Y2PdAl in P4/mmm / DFT (r2SCAN) / EFG tensor eigenvalue V_zz for Y 2.07 ×10²¹ V/m² / EFG asymmetry parameter η at the Y site 0.54 / EFG tensor eigenvalue V_zz for Pd 3.70 ×10²¹ V/m² / EFG asymmetry parameter η at the Pd site 0.00 / absolute value of the nuclear quadrupole coupling constant of palladium 59.1 MHz / position of the highest-frequency peak in the palladium NQR spectrum 17.7 MHz
Ni1 Si1 Ta1 in P2₁/m / DFT (r2SCAN) / ρλ product along the least favorable axis 45.7 ×10⁻¹⁶ Ω m²
Bi1 Cl6 Mn1 in C2 / r2SCAN+U+rVV10 / distance between the nearest manganese and chlorine atoms 2.28 Å / distance between the nearest bismuth and chlorine atoms 2.64 Å
Am2 N4 U1 in Pbam / DFT (r2SCAN) / net magnetization 1.71 μB per atom
Ir1 Os1 P2 Rb1 in I-4m2 / hybrid DFT (HSE06) / calculated bandgap energy 0.00 eV
Nb2SiTe4 in P2/m / r2SCAN+rVV10 / elastic stiffness constant C44 5.2 GPa / elastic stiffness constant C55 12.7 GPa / elastic stiffness constant C66 65.3 GPa / elastic stiffness constant C15 -2.4 GPa / elastic stiffness constant C25 1.9 GPa / elastic stiffness constant C35 -0.4 GPa
SiC, O migration by the interstitial mechanism, 4H, charge -2 / DFT (r2SCAN) (remark: this method missed its lab check) / (0 0 1) in-plane migration barrier 2.98 eV
Zr4Ag3 in I4/mmm / DFT (r2SCAN) / elastic stiffness constant C11 160 GPa / elastic stiffness constant C12 77.2 GPa / elastic stiffness constant C13 101 GPa / elastic stiffness constant C33 126 GPa / elastic stiffness constant C44 71.3 GPa / elastic stiffness constant C66 51.9 GPa
C8H16Cl2O4Pu in P-1 / r2SCAN+rVV10 shifted to the HSE06 gap / calculated optical absorption onset relative to E_g 0.03 eV / threshold energy for direct absorption of 10 per micrometer 3.38 eV / direct absorption coefficient at 589 nm 0.00 per μm / theoretical maximum power conversion efficiency of a 0.5 μm thick solar cell from direct absorption 7.6 %
delafossite CuFeO₂ / r2SCAN+U and PBEsol+U / position of the strongest infrared absorption band 346 cm^-1 / absolute infrared intensity of the most intense band 2024 km/mol / total IR intensity 2651 km/mol / max. polar LO freq. 672 cm^-1
zinc-blende GaP in F-43m / r2SCAN+D3 / volume 20.0 A^3/atom; vs measured: volume = 20.24 Å³/atom (diffraction)
(H3O)Fe(H5O2)F5·2H2O in Pc / r2SCAN+U+rVV10 / net magnetization 0.00 μB per atom